Computed values

- CaSiP2 [P41212], (001) surface, ending in 2 P over Ca: DFT-r2SCAN direction-averaged surface stress (tensile positive) 0.6 N/m
- CrB-type NbB [Cmcm], electrons: HSE06 + SOC Seebeck coefficient α for a doping density of 1e+18/cm³ at 600 K -21 μV K⁻¹, Seebeck coefficient α for a doping density of 1e+19/cm³ at 600 K -21 μV K⁻¹, Seebeck coefficient α for a doping density of 1e+20/cm³ at 600 K -20 μV K⁻¹, Seebeck coefficient α for a doping density of 1e+21/cm³ at 600 K -18 μV K⁻¹
- CdI2-type manganese diiodide, cell and atomic positions from r²SCAN+U+rVV10: PBE0 computed energy gap 3.98 eV; vs expt.: MnI2 (P-3m1): band gap 4.4 eV (film, 1 layer, scanning tunnelling microscopy and spectroscopy)
- Ti2CoGa3 [P6_3/mmc, hexagonal]: r²SCAN + SOC μ₀M_spin 0.37 T